DFT results

We ran PBE on CsVOS2 in C2/m and found that its density is 2.57 g/cm³, its energy above competing phases is 66 meV/atom and its cohesive energy is 4.48 eV/atom.
When CdCl2 in R-3m (+2.4% biaxial strain in the (0001) plane) is calculated with PBE+D3(BJ), the strain normal to the (0001) plane is -2.415 %.
When AgBiSe2 (P-3m1) is measured, the density is 7.95 g/cm³ (300 K, X-ray density). When rhombohedral AgBiSe2 is calculated with r2SCAN+rVV10, the density is 8.06 g/cm³ and the energy above competing phases is -7 meV/atom.
When YZnAl in P63/mmc is calculated with r2SCAN, the shear modulus is 60 GPa and the Young's modulus is 143 GPa.
When W2Os5SiB2 in P4/mbm is calculated with PBE, the energy of formation is -0.23 eV/atom.
When CdZrF6 in Fm-3m is calculated with r2SCAN, the energy of formation is -3.44 eV/atom.
When CaZnSn in P6_3mc is calculated with PBEsol, the phonon-limited resistivity at 300 K is 26.7 μΩ cm.
We ran r2SCAN on Mg2PtSi in P6_3/mmc and found that its density is 6.69 g/cm³, its cohesive energy is 4.11 eV/atom and its states at Fermi level is 0.203 per eV per atom.
When GdCrNiB6 in Imm2 is calculated with r2SCAN, the bulk modulus is 214 GPa.
We ran r2SCAN+U on AcNiO2F in I4/mcm and found that its largest atomic moment is 1.64 μB, its magnetisation is 0.00 T and its lead of parallel spins over the best other order is -113 meV per magnetic atom.
When C1b MgAgAs is calculated with LDA, the energy of formation is -0.25 eV/atom.
Experimentally, LiNbO3 (point group 3m, R3c) has a density of 4.7 g/cm³ (single crystal). We ran r2SCAN on ilmenite-type LiNbO3 in R-3 and found that its density is 4.41 g/cm³, its energy above competing phases is 31 meV/atom and its cohesive energy is 6.07 eV/atom.
We ran r2SCAN+rVV10 on CuAuTe in F-43m and found that its density is 10.75 g/cm³, its cohesive energy is 3.41 eV/atom and its states at Fermi level is 0.432 per eV per atom.
We ran LDA on bcc In and found that its density of states within about 0.2 eV of the Fermi level is 0.481 states/eV per atom and its mean Fermi velocity is 14.27 10⁵ m/s.
In the lab, CdSe (F-43m) shows a band gap of 1.7 eV (zincblende, 300 K). We ran r2SCANh on zinc-blende CdSe and found that its calculated smallest direct gap is 1.642 eV.
When BaP2N4 in Imm2 is calculated with r2SCAN, the density is 4.58 g/cm³, the energy above competing phases is 39 meV/atom and the cohesive energy is 5.00 eV/atom.
Experiment gives Li2CaGeO4 (I-42m) a volume of 10.89 Å³/atom (diffraction). When Li2CaGeO4 in I-42m is calculated with PBEsol+D3, the volume is 10.7 Å³/atom.
When Bi4Ge5Te11 in R-3m is calculated with r2SCAN+D4, the volume is 30.8 Å³/atom.
When a neutral In vacancy in ordered Cd0.5Zn0.5In2O4 in F-43m (28-atom cell) is calculated with PBEsol, the net spin moment of the cell is 3 μB and the largest spin moment on one atom is 0.407 μB.
We ran r2SCAN on La3MnPO3Te in P4/nmm and found that its density is 6.09 g/cm³, its energy above competing phases is 2 meV/atom and its cohesive energy is 6.07 eV/atom.
We ran r2SCAN on rock-salt CdS and found that its net moment is 0.00 μB/atom.
We ran r2SCAN on CmHfTa3C5 in P2_1/m and found that its shear modulus is 190.2 GPa and its Young's modulus is 459 GPa.
When rock-salt CdO is calculated with PBEsol, the density of states within about 0.4 eV of the Fermi level is 0.300 states/eV per atom, the shear modulus (Hill average) is 49.02 GPa, the Young's modulus (Hill average) is 132.3 GPa, the elastic constant C11 is 217.2 GPa, the elastic constant C12 is 110.6 GPa and the elastic constant C44 is 46.37 GPa.
We ran r2SCAN on BaSrThO4 in Pmc21 and found that its net moment is 0.00 μB/atom.